First-principles data

1. Ge2ZrTiO8 [Imm2], on the lattice of Hf2ZrTiO8: DFT-PBEsol calculated smallest direct gap 1.031 eV
2. CuY3O6 [#2]: r2SCAN + spin-orbit coupling (remark: The undoped crystal's own electrons and holes change the coefficient by 10 μV/K or more up to 10¹⁸ per cm³ at 900 K, and the second set's often at heavier doping and lower temperature too. Those values hang on the gap, and on giving electrons and holes the same relaxation time. r2SCAN usually makes a gap too narrow. HSE06 gives these bands a gap of 2.26 eV) S (undoped, τ ∝ 1/DOS, 600 K) -113 μV K⁻¹, S (undoped, τ ∝ 1/DOS, 900 K) -78 μV K⁻¹
3. Rb2OHBr [#11]: r2SCAN+rVV10 formation energy relative to the convex hull 9 meV per atom, E_coh 3.32 eV/atom, ρ_calc 3.49 g/cm³
4. Pd2AgGa [P4/mmm]: DFT (r2SCAN) ΔEf -0.45 eV/atom
5. AuSrSb [#187]: DFT (r2SCAN) atomic volume 28.3 A^3/atom [experiment: AuSrSb (P63/mmc): volume 27.40 Å³/atom (diffraction)]
6. AuAgScCa [#99]: DFT (r2SCAN) unscreened Drude plasma energy 4.98 eV, lowest of the three principal unscreened plasma energies 4.48 eV, lowest bulk plasmon energy 11.01 eV, plasmonic quality factor −ε1/ε2 at 633 nm 0.65, solar absorptance of an opaque sample 37 %, fraction of daylight transmitted by a 10-nm-thick film 49 %
7. VKCsBr6 [#8]: r2SCAN+U+rVV10 magnetic polarization J 0.041 T
8. PtRhSr2 [#38]: DFT (r2SCAN) interband ε2 at 0.5 eV 9.3, interband ε2 at 0.75 eV 9.6, interband ε2 at 1 eV 14, interband ε2 at 1.25 eV 14, interband ε2 at 1.5 eV 12, interband ε2 at 2 eV 13
9. half-Heusler CoTiSb [#216], electrons as charge carriers: r2SCAN + spin-orbit coupling (remark: The undoped crystal's own electrons and holes change the coefficient by 10 μV/K or more up to 10¹⁹ per cm³ at 900 K, and the second set's often at heavier doping and lower temperature too. Those values hang on the gap, and on giving electrons and holes the same relaxation time. HSE06 gives these bands a gap of 1.40 eV) peak τ-scaled power factor σS²/τ at 300 K 19 ×10¹⁰ W/(m K² s), peak τ-scaled power factor σS²/τ at 600 K 52 ×10¹⁰ W/(m K² s), peak τ-scaled power factor σS²/τ at 900 K 79 ×10¹⁰ W/(m K² s)
10. Sr2Ca2Bi2O [I4/mmm]: r2SCAN+rVV10 electron DOS effective mass 0.28 m_e, effective density of states in the conduction band at 300 K 3.8e+18 cm⁻³, ΔE to next CB 0.74 eV, mh* 0.34 m_e, valence-band density-of-states effective mass 0.81 m_e, VB effective density of states at 300 K 1.8e+19 cm⁻³
11. MnTi6Se2 [#189]: r2SCAN + spin-orbit coupling spin magnetization 0.19 T
12. WTeSe [#62]: HSE06+D3 calculated band-gap energy 0.00 eV
13. TaIrRhAl [R3m]: DFT-PBEsol mean density of states in a window of roughly ±0.4 eV centred on EF 0.886 states/eV per atom, maximum zone-centre phonon frequency ω_max of the modelled cell 284.1 1/cm
14. SbTeI [C2/m], electrons: HSE06 + spin-orbit coupling absolute Seebeck coefficient S(T = 600 K) at doping level N = 1e+18 cm⁻³ -488 μV K⁻¹, absolute Seebeck coefficient S(T = 600 K) at doping level N = 1e+19 cm⁻³ -292 μV K⁻¹, absolute Seebeck coefficient S(T = 600 K) at doping level N = 1e+20 cm⁻³ -124 μV K⁻¹, absolute Seebeck coefficient S(T = 600 K) at doping level N = 1e+21 cm⁻³ -40 μV K⁻¹
15. L21 SnCuNi2, -1% isotropic strain within the (111) plane: DFT (LDA) atomic volume 12.3 A^3/atom [experiment: unstrained SnCuNi2 (Fm-3m): volume 13.05 Å³/atom (diffraction)]
16. In2Cs3Cl9 [#167], neutral In vacancy defect, indium chemical potential at its upper limit: r2SCAN+rVV10 formation energy of the unrelaxed defect 9.00 eV, change in total magnetic moment 1 μ_B